bismuth aluminum telluride (BiAlTe₃) [R3m] by r²SCAN+rVV10 -> atomic volume 34.1 Å³ per atom
manganese sulfide (MnS) [P6₃/mmc] by r²SCAN+rVV10 -> atomic volume 16.8 Å³ per atom [expt.: MnS (F-43m): volume = 21.95 Å³/atom (diffraction)]